DFT results

Q: What does PBEsol give for B2 InTe (at 3 GPa)?
A: The volume is 25.7 Å³ per atom.
Measurements on InTe (Fm-3m) at ambient pressure find a volume of 29.22 Å³/atom (diffraction).